{"formula": "Ba₅La₃S₈", "sg": "R-3m", "xc": "r²SCAN+rVV10", "bare intraband plasma frequency ħω_p [eV]": 3.60, "lowest plasmon excitation energy [eV]": 1.57, "width of the transparent window on the high-energy side of the plasmon [eV]": 0.18, "solar absorptance of an opaque sample [%]": 63, "daylight transmittance of a 10 nm film [%]": 91, "width of the energy range where the principal components of Re ε differ in sign [eV]": 0.00}
{"formula": "monolayer α-In2Se3 (tetrahedral In down) on Re(10-10)", "xc": "r²SCAN+rVV10 with HSE06 band edges", "remark": "the sheet didn't stay whole; this method failed a lab check: a barrier's change between two contacts, against spectra", "n-type Schottky barrier [eV]": 0.262, "p-type Schottky barrier [eV]": 1.276}
{"formula": "Ba₇CaIr₂O₁₂", "sg": "R32", "xc": "r2SCAN", "magnetization [T]": 0.063}
{"formula": "Li₃Ca₂PN₄", "sg": "P-3m1", "xc": "r2SCAN", "total magnetic moment per atom [Bohr magnetons per atom]": 0.00}
{"formula": "LaYBi₂", "sg": "R-3m", "case": "(11-20) slab, slab thickness = 6.8 Å", "xc": "PBEsol", "surface energy σ [J m⁻²]": 1.04}
{"formula": "K₂Ba₂USe₆", "sg": "C2/m", "xc": "r²SCAN+rVV10", "uranium 5f band centre (filled states only, valence band top at zero) [eV]": -0.96, "n(Se 4p) per atom summed over filled states": 4.8, "selenium 4p band centre (filled states only, valence band top at zero) [eV]": -1.34}
{"formula": "magnesium wolframate (MgWO₄)", "sg": "P2/c", "xc": "r2SCAN", "shear modulus G [GPa]": 42.8, "Young's modulus of elasticity [GPa]": 116, "Poisson ratio (ν)": 0.35, "ρ [g/cm^3]": 6.19, "modulus of hydrostatic compression [GPa]": 125, "universal elastic anisotropy index": 0.74, "experiment": "density = 6.89 g/cm³, bulk modulus = 144 GPa (single crystal, high-pressure single-crystal diffraction of Macavei and Schulz)"}
{"formula": "Co₂NiAl₅", "sg": "I4mm", "case": "+2.4% axial strain in the [100] direction", "xc": "r²SCAN+rVV10", "calculated band gap E_g [eV]": 0.00}
{"formula": "MgMnTe₂", "sg": "R3m", "xc": "r²SCAN+rVV10", "mean net atomic charge of Mg from Bader analysis [e]": 1.60, "mean net atomic charge of Mn from Bader analysis [e]": 0.99, "mean net atomic charge of Te from Bader analysis [e]": -1.29}
{"formula": "Ba₇Ca₅", "sg": "C2/m", "xc": "r2SCAN", "n(Ba 5p) per atom summed over filled states": 6.0, "barium 5p band centre (filled states only, Fermi level at zero) [eV]": -14.63}
{"formula": "Na₂MgZrS₄", "sg": "P2/m", "xc": "r2SCAN", "calculated direct band gap [eV]": 1.44}
{"formula": "SrGdCuTe₂S", "sg": "Cmcm", "xc": "r²SCAN+rVV10", "total magnetic moment per atom [Bohr magnetons per atom]": 0.00}